First-principles data

We ran r²SCAN on Sr₂RuZn₆ [P3̄m1, no. 164] and found that its formation enthalpy is -0.13 eV atom⁻¹.
We ran LDA on rhombohedral BiAlO3 [R3c] (remark: doubtful: it includes the strain energy of another functional's geometry) and found that its formation enthalpy is -2.45 eV atom⁻¹.
We ran GGA-PBEsol on Mg₄Mn₄SnSi₂Ge [I4mm, no. 107] and found that its formation enthalpy is -0.16 eV atom⁻¹.
In the lab, YCu (Pm-3m) shows a formation enthalpy of -0.2 eV/atom. When FeB-type YCu is calculated with r²SCAN, the formation enthalpy is -0.24 eV atom⁻¹.
We ran r²SCAN on YbAgSb [Pnma, no. 62] and found that its formation enthalpy is -0.77 eV atom⁻¹.
We ran vdW-DF-C09 on HfZr2N [Cmc21] (remark: doubtful: it includes the strain energy of another functional's geometry) and found that its formation enthalpy is -1.16 eV atom⁻¹.
When BaMg₂ZnSi [I4mm, no. 107] is calculated with r²SCAN, the formation enthalpy is -0.30 eV atom⁻¹.
We ran r²SCAN on TbMgSn [I4/mmm, no. 139] and found that its formation enthalpy is -0.68 eV atom⁻¹.